| Compound | Space group | Method | Result | experimental value |
|---|---|---|---|---|
| LiV(PO4)F | P-1 | r2SCAN+U shifted to the HSE06 gap | long-wavelength refractive index 1.70; high-frequency relative permittivity 2.88; index of refraction at 589 nm 1.72; optical birefringence (λ → ∞) 0.100; birefringence value (Δn) at λ = 589 nm 0.111; Abbe value 34 | - |
| orthorhombic K₂Co₃Se₄ | Fmmm, #69 | r2SCAN shifted to the HSE06 gap | long-wavelength refractive index 2.66; high-frequency relative permittivity 7.07; index of refraction at 589 nm 3.18; optical birefringence (λ → ∞) 0.274; birefringence value (Δn) at λ = 589 nm 0.510; optical absorption edge at 1 μm⁻¹ (direct transitions only) 2.28 eV | - |
| monoclinic BaZn₂(AsO₄)₂ | P2₁/c, #14 | r2SCAN shifted to the HSE06 gap | long-wavelength refractive index 1.67; high-frequency relative permittivity 2.79; index of refraction at 589 nm 1.69; optical birefringence (λ → ∞) 0.010; birefringence value (Δn) at λ = 589 nm 0.010; Abbe value 50 | - |
| monoclinic SrPb₅S₆ | C2/m, #12 | r2SCAN shifted to the HSE06 gap + spin-orbit coupling | long-wavelength refractive index 3.55; high-frequency relative permittivity 12.6; index of refraction at 589 nm 4.28; optical birefringence (λ → ∞) 0.048; birefringence value (Δn) at λ = 589 nm 0.139; optical absorption edge at 1 μm⁻¹ (direct transitions only) 1.19 eV | - |
| trigonal BiSnTaO₆ | P3̄1c, #163 | r2SCAN shifted to the HSE06 gap | long-wavelength refractive index 2.19; high-frequency relative permittivity 4.80; index of refraction at 589 nm 2.27; optical birefringence (λ → ∞) 0.048; birefringence value (Δn) at λ = 589 nm 0.044; Abbe value 22 | - |
| orthorhombic LiGaS₂ | - | r2SCAN shifted to the HSE06 gap | long-wavelength refractive index 2.15; high-frequency relative permittivity 4.62; index of refraction at 589 nm 2.22; optical birefringence (λ → ∞) 0.016; birefringence value (Δn) at λ = 589 nm 0.020; Abbe value 21 | - |
| GdWO4Cl | C2/m | r2SCAN shifted to the HSE06 gap | long-wavelength refractive index 1.89; high-frequency relative permittivity 3.57; index of refraction at 589 nm 1.92; optical birefringence (λ → ∞) 0.096; birefringence value (Δn) at λ = 589 nm 0.104; Abbe value 37 | - |
| triclinic CsIn₂MoF₈ | P1̄, #2 | r2SCAN+U shifted to the HSE06 gap | long-wavelength refractive index 1.59; high-frequency relative permittivity 2.54; index of refraction at 589 nm 1.63; optical birefringence (λ → ∞) 0.111; birefringence value (Δn) at λ = 589 nm 0.137; Abbe value 24 | - |
| rhombohedral Te₂Se | R3m, #160 | r2SCAN+rVV10 shifted to the HSE06 gap | long-wavelength refractive index 5.03; high-frequency relative permittivity 25.3; index of refraction at 589 nm 6.13; optical birefringence (λ → ∞) 0.477; birefringence value (Δn) at λ = 589 nm 1.242; optical absorption edge at 1 μm⁻¹ (direct transitions only) 1.04 eV | - |
| triclinic C₁₄H₂₈N₂O₈ | P1̄, #2 | r2SCAN+rVV10 shifted to the HSE06 gap | long-wavelength refractive index 1.58; high-frequency relative permittivity 2.51; index of refraction at 589 nm 1.60; optical birefringence (λ → ∞) 0.149; birefringence value (Δn) at λ = 589 nm 0.156; Abbe value 70 | - |
| hexagonal CuF₃ | P6₃22, #182 | r2SCAN shifted to the HSE06 gap | long-wavelength refractive index 2.04; high-frequency relative permittivity 4.16; index of refraction at 589 nm 2.18; optical birefringence (λ → ∞) 0.068; birefringence value (Δn) at λ = 589 nm 0.089; Abbe value 9.4 | - |
| CsHg4I | F-43m | r2SCAN shifted to the HSE06 gap | long-wavelength refractive index 2.97; high-frequency relative permittivity 8.81; index of refraction at 589 nm 3.89; optical absorption edge at 1 μm⁻¹ (direct transitions only) 1.19 eV; calculated offset of the absorption onset above the band gap 0.30 eV; optical absorption edge at 10 μm⁻¹ (direct transitions only) 2.11 eV | - |
| trigonal AlP₃O₉ | P3̄c1, #165 | r2SCAN shifted to the HSE06 gap | long-wavelength refractive index 1.55; high-frequency relative permittivity 2.40; index of refraction at 589 nm 1.56; optical birefringence (λ → ∞) 0.024; birefringence value (Δn) at λ = 589 nm 0.025; Abbe value 91 | AlP3O9 (I-43d): refractive index 1.545 (powder, at 589 nm, grain immersion) |
| tetragonal Rb₅Fe₃O₆ | I4̄2d, #122 | r2SCAN+U shifted to the HSE06 gap | long-wavelength refractive index 1.82; high-frequency relative permittivity 3.30; index of refraction at 589 nm 1.88; optical birefringence (λ → ∞) 0.012; birefringence value (Δn) at λ = 589 nm 0.016; Abbe value 17 | - |
| orthorhombic CaNiSnO(PO₄)₂ | Pnma, #62 | r2SCAN+U shifted to the HSE06 gap | long-wavelength refractive index 1.70; high-frequency relative permittivity 2.88; index of refraction at 589 nm 1.71; optical birefringence (λ → ∞) 0.028; birefringence value (Δn) at λ = 589 nm 0.029; Abbe value 55 | - |
| orthorhombic LuAcS₃ | Cmcm, #63 | r2SCAN shifted to the HSE06 gap | long-wavelength refractive index 2.45; high-frequency relative permittivity 6.02; index of refraction at 589 nm 2.59; optical birefringence (λ → ∞) 0.046; birefringence value (Δn) at λ = 589 nm 0.063; optical absorption edge at 1 μm⁻¹ (direct transitions only) 2.83 eV | - |
| C17H15BrN2O2 | P-1 | r2SCAN+rVV10 shifted to the HSE06 gap | long-wavelength refractive index 1.78; high-frequency relative permittivity 3.16; index of refraction at 589 nm 1.83; optical birefringence (λ → ∞) 0.195; birefringence value (Δn) at λ = 589 nm 0.221; Abbe value 20 | - |
| Cs2K3NaBr6 | C2/m | r2SCAN+rVV10 shifted to the HSE06 gap | long-wavelength refractive index 1.63; high-frequency relative permittivity 2.65; index of refraction at 589 nm 1.65; optical birefringence (λ → ∞) 0.002; birefringence value (Δn) at λ = 589 nm 0.003; Abbe value 37 | - |
| C28H32B2N8O2S4U | P-1 | r2SCAN+rVV10 shifted to the HSE06 gap | long-wavelength refractive index 1.81; high-frequency relative permittivity 3.27; index of refraction at 589 nm 1.87; optical birefringence (λ → ∞) 0.174; birefringence value (Δn) at λ = 589 nm 0.208; optical absorption edge at 1 μm⁻¹ (direct transitions only) 3.14 eV | - |
| tetragonal Cs₂MgF₄ | I4/mmm, #139 | r2SCAN shifted to the HSE06 gap | long-wavelength refractive index 1.53; high-frequency relative permittivity 2.33; index of refraction at 589 nm 1.53; optical birefringence (λ → ∞) 0.003; birefringence value (Δn) at λ = 589 nm 0.003; Abbe value 86 | - |
| orthorhombic InS | Pnnm, #58 | r2SCAN shifted to the HSE06 gap | long-wavelength refractive index 2.74; high-frequency relative permittivity 7.50; index of refraction at 589 nm 3.06; optical birefringence (λ → ∞) 0.324; birefringence value (Δn) at λ = 589 nm 0.576; optical absorption edge at 1 μm⁻¹ (direct transitions only) 2.55 eV | - |
| rhombohedral Cs₂RbPu₃F₁₂ | R3̄m, #166 | r2SCAN shifted to the HSE06 gap | long-wavelength refractive index 1.46; high-frequency relative permittivity 2.14; index of refraction at 589 nm 1.48; optical birefringence (λ → ∞) 0.013; birefringence value (Δn) at λ = 589 nm 0.005; Abbe value 30 | - |
| hexagonal YBr₂F | P6₃/mmc, #194 | r2SCAN+rVV10 shifted to the HSE06 gap | long-wavelength refractive index 1.91; high-frequency relative permittivity 3.63; index of refraction at 589 nm 1.95; optical birefringence (λ → ∞) 0.001; birefringence value (Δn) at λ = 589 nm 0.002; Abbe value 32 | - |
| C8H8CuN14O4 | P21/c | r2SCAN+rVV10 shifted to the HSE06 gap | long-wavelength refractive index 1.68; high-frequency relative permittivity 2.82; index of refraction at 589 nm 1.70; optical birefringence (λ → ∞) 0.353; birefringence value (Δn) at λ = 589 nm 0.373; Abbe value 46 | - |
| hexagonal Rb₃V₂Br₉ | P6₃/mmc, #194 | r2SCAN+U+rVV10 shifted to the HSE06 gap | long-wavelength refractive index 1.89; high-frequency relative permittivity 3.59; index of refraction at 589 nm 1.98; optical birefringence (λ → ∞) 0.007; birefringence value (Δn) at λ = 589 nm 0.011; optical absorption edge at 1 μm⁻¹ (direct transitions only) 2.47 eV | - |
| Na2SnBr6 | P-31m | r2SCAN+rVV10 shifted to the HSE06 gap | long-wavelength refractive index 1.85; high-frequency relative permittivity 3.42; index of refraction at 589 nm 1.91; optical birefringence (λ → ∞) 0.010; birefringence value (Δn) at λ = 589 nm 0.008; Abbe value 16 | - |
| kilchoanite (Ca₃Si₂O₇) | - | r2SCAN shifted to the HSE06 gap | long-wavelength refractive index 1.65; high-frequency relative permittivity 2.73; index of refraction at 589 nm 1.67; optical birefringence (λ → ∞) 0.001; birefringence value (Δn) at λ = 589 nm 0.001; Abbe value 64 | refractive index 1.65 (kilchoanite, at 589 nm, greatest principal value); Ca3Si2O7 (rankinite, P21/c): size of the birefringence 0.009 (single crystal, at 589 nm) |
| cubic TiFeRuSi | F4̄3m, #216 | r2SCAN shifted to the HSE06 gap | long-wavelength refractive index 4.41; high-frequency relative permittivity 19.4; index of refraction at 589 nm 5.29; optical absorption edge at 1 μm⁻¹ (direct transitions only) 1.77 eV; calculated offset of the absorption onset above the band gap 0.40 eV; optical absorption edge at 10 μm⁻¹ (direct transitions only) 2.26 eV | - |
| tetragonal TlPb₂Ta₃O₁₀ | P4/mmm, #123 | r2SCAN shifted to the HSE06 gap | long-wavelength refractive index 2.21; high-frequency relative permittivity 4.90; index of refraction at 589 nm 2.28; optical birefringence (λ → ∞) 0.017; birefringence value (Δn) at λ = 589 nm 0.011; Abbe value 27 | - |
| monoclinic C₄H₅N₃ | C2/c, #15 | r2SCAN+rVV10 shifted to the HSE06 gap | long-wavelength refractive index 1.84; high-frequency relative permittivity 3.40; index of refraction at 589 nm 1.92; optical birefringence (λ → ∞) 0.549; birefringence value (Δn) at λ = 589 nm 0.629; Abbe value 15 | - |
| monoclinic LiScGa₂Cl₆ | P2₁/c, #14 | r2SCAN shifted to the HSE06 gap | long-wavelength refractive index 1.97; high-frequency relative permittivity 3.89; index of refraction at 589 nm 2.04; optical birefringence (λ → ∞) 0.015; birefringence value (Δn) at λ = 589 nm 0.019; Abbe value 21 | - |
| triclinic C₁₇H₁₄FeO₃ | P1̄, #2 | r2SCAN+rVV10 shifted to the HSE06 gap | long-wavelength refractive index 1.94; high-frequency relative permittivity 3.77; index of refraction at 589 nm 2.06; optical birefringence (λ → ∞) 0.432; birefringence value (Δn) at λ = 589 nm 0.605; Abbe value 8.7 | - |